Calculated properties

Measurements on CaCr2O4 (Pnma) find a linear thermal expansion coefficient of 9.47 10⁻⁶/K (301 to 973 K, high-temperature synchrotron X-ray diffraction). Within HSE06 hybrid DFT, orthorhombic calcium chromite (Pnma) is found to have a share of the positive part of the expansion at 300 K that modes with a negative Grüneisen parameter cancel, by HSE06 of 0.00 % and a mean linear thermal expansion at 300 K in the full quasi-harmonic approximation by HSE06 of 7.5 10⁻⁶/K.